Computed values

According to r2SCAN meta-GGA, Tl3Sr2PaO6 (space group C2/m) has a computed band gap of 2.34 eV.
According to HSE03, trigonal Pt2Cd3 (space group P-3m1) has a computed band gap of 0.00 eV.
At the HSE06 hybrid DFT level, tetragonal CeHf3Zr4O16 (space group I-4m2) shows a computed band gap of 3.81 eV.
According to r²SCANh, monoclinic B2S3 (space group P21/c) has a computed band gap of 3.14 eV. Experiment gives B2S3 (phase not stated) a band gap of 3.7 eV.
At the HSE06 hybrid DFT level, tetragonal K10O3Br4 (space group I4/mmm) shows a computed band gap of 2.19 eV.
At the GW (G0W0 from r²SCAN) level, delafossite AgScO2 (space group R-3m) shows a computed band gap of 3.71 eV. As measured, it has an optical gap of 3.8 eV (powder, diffuse reflectance).
At the r2SCAN meta-GGA level, Ni5Pt2 (space group C2/m) shows a computed band gap of 0.00 eV.
At the HSE06 hybrid DFT level, NaCd2ScCl8 (space group P2/m) shows a computed band gap of 4.76 eV.
At the HSE06 hybrid DFT level, AcV3(BO3)4 (space group R3) shows a computed band gap of 3.01 eV.
According to r²SCAN+rVV10, AuSnF9 (space group P-3) has a computed band gap of 2.01 eV.
According to HSE06 hybrid DFT, KNaSO4 (space group P3m1) has a computed band gap of 7.08 eV.
At the r2SCAN meta-GGA level, tetragonal Cs3MgF5 (space group I4/mcm) shows a computed band gap of 5.90 eV.